According to DFT-PBEsol, the neutral hydrogen vacancy (VH) in Y2SSeH2 [P-3m1, #164] (54-atom simulation cell) has a calculated largest gap near EF of 1.416 eV and a calculated energy gap between occupied and unoccupied states of 0.231 eV.

At the GW (G0W0@r2SCAN) level, a chlorine atom occupying a selenium lattice site (ClSe) in BeAg2SnSe4 [I-4, #82] (substituted fraction x = 1/16) shows a calculated largest gap near EF of 0.507 eV and a calculated energy gap between occupied and unoccupied states of 0.507 eV.

At the SOGGA level, Na substituting for Ca (site 3 of 3) in breyite (CaSiO3) [P-1] (1 in 6) shows a calculated largest gap near EF of 4.768 eV and a calculated energy gap between occupied and unoccupied states of 0.000 eV.

At the DFT-HSE06 level, the neutral antimony vacancy (VSb) in GaAl2PSb2 [Cm, #8] (30-atom simulation cell) (remark: doubtful) shows a calculated largest gap near EF of 0.685 eV and a calculated energy gap between occupied and unoccupied states of 0.000 eV.

Experiment gives undoped SrTiO3 (perovskite, Pm-3m) a band gap of 3.3 eV. According to r2SCAN0, N substituting for O (5-fold site) in SrTiO3 [Imma] (4.17% N) (remark: doubtful) has a calculated largest gap near EF of 2.932 eV.

According to DFT-PBEsol, the neutral barium vacancy (VBa) in BaSrSiO4 [P2_1/m, #11] (28-atom simulation cell) has a calculated largest gap near EF of 4.676 eV and a calculated energy gap between occupied and unoccupied states of 0.000 eV.

At the SOGGA level, a gallium atom occupying a platinum lattice site (GaPt) in Tl2PtCl6 [Fm-3m, #225] (substituted fraction x = 1/4) shows a calculated largest gap near EF of 1.430 eV and a calculated energy gap between occupied and unoccupied states of 0.000 eV.

In experiments on WO3 (P21/c), the band gap is 2.7 eV (n-type). According to DD-RSH-CAM, an iron atom occupying a tungsten lattice site (FeW) in WO3 [P4/nmm, #129] (with 25% iron) (remark: doubtful) has a calculated largest gap near EF of 0.735 eV and a calculated energy gap between occupied and unoccupied states of 0.735 eV.

According to SCAN, K2Li2RhO4 [C2/m, #12] has a calculated largest gap near EF of 1.373 eV.

At the DD-r2SCANH level, the neutral germanium vacancy (VGe) in GeSiN2O [Pmm2, #25] (40-atom simulation cell) (remark: doubtful) shows a calculated largest gap near EF of 3.837 eV.

At the DD-RSH-CAM level, an arsenic atom occupying an oxygen lattice site (AsO) (site 4 of 4) in BaH2I2O7 [C2/c, #15] (substituted fraction x = 1/14) (remark: doubtful) shows a calculated largest gap near EF of 2.931 eV.

As measured, MgGeN2 (Pna21) has a band gap of 4.28 eV (film, optical transmittance). According to DD-PBE0, orthorhombic MgGeN2 [Pna2_1, #33] has a calculated largest gap near EF of 4.618 eV and a calculated energy gap between occupied and unoccupied states of 4.618 eV.

At the DFT-HSE06 level, Pb substituting for In in InGaAl4Sb6 [Pm] (1 in 4) shows a calculated largest gap near EF of 0.769 eV and a calculated energy gap between occupied and unoccupied states of 0.000 eV.

According to DFT-HSE06, rhombohedral BaBiO3 [R-3, #148] has a calculated largest gap near EF of 0.764 eV and a calculated energy gap between occupied and unoccupied states of 0.764 eV.

At the LAK level, a neutral palladium interstitial (Pd(i)) in Rb2PdF3Cl [Amm2, #38] (28-atom simulation cell) shows a calculated largest gap near EF of 1.913 eV and a calculated energy gap between occupied and unoccupied states of 0.856 eV.

According to DFT-HSE06, neutral antisite indium on the gallium sublattice (InGa) in MgInGaO4 [Imma, #74] (28-atom simulation cell) has a calculated largest gap near EF of 3.623 eV and a calculated energy gap between occupied and unoccupied states of 3.623 eV.

At the DFT-PBEsol level, Mg2Zn4S5Se [Cm, #8] shows a calculated largest gap near EF of 2.062 eV and a calculated energy gap between occupied and unoccupied states of 2.062 eV.

According to DFT-HSE06, Al12GeP7As2Sb2 [P1, #1] (middle one of the dopant pairs) has a calculated largest gap near EF of 0.912 eV and a calculated energy gap between occupied and unoccupied states of 0.000 eV.

At the M06-2X level, an iodine atom occupying a bromine lattice site (IBr) (site 1 of 2) in Ag2SnGeBr6 [R3, #146] (substituted fraction x = 1/18) shows a calculated largest gap near EF of 5.760 eV and a calculated energy gap between occupied and unoccupied states of 5.760 eV.

At the MS-B86bl level, Cd4Zn2SeTe5 [P1] shows a calculated largest gap near EF of 0.636 eV and a calculated energy gap between occupied and unoccupied states of 0.636 eV.

At the DFT-HSE06 level, an yttrium atom occupying a magnesium lattice site (YMg) (3-fold site) in low-pressure Mg3BN3 (substituted fraction x = 1/24) shows a calculated largest gap near EF of 1.932 eV and a calculated energy gap between occupied and unoccupied states of 0.000 eV.

Experimentally, MgSiP2 (I-42d) has a band gap of 2.34 eV (chalcopyrite, UV-vis-NIR transmittance). According to DD-r2SCANH, chalcopyrite MgSiP2 has a calculated largest gap near EF of 2.236 eV and a calculated energy gap between occupied and unoccupied states of 2.236 eV.

At the DFT-PBEsol level, RbMg4Bi3 [P4/mmm, #123] shows a calculated largest gap near EF of 0.387 eV and a calculated energy gap between occupied and unoccupied states of 0.387 eV.

In experiments on Al0.5In0.5P (alloy, F-43m), the smallest direct gap is 2.61 eV (film, 6e+17 carriers per cm³, p-type cladding layer in laser structure, photoreflectance). According to mBJ, InAlP2 [I-42d, #122] has a calculated largest gap near EF of 2.468 eV and a calculated energy gap between occupied and unoccupied states of 2.468 eV.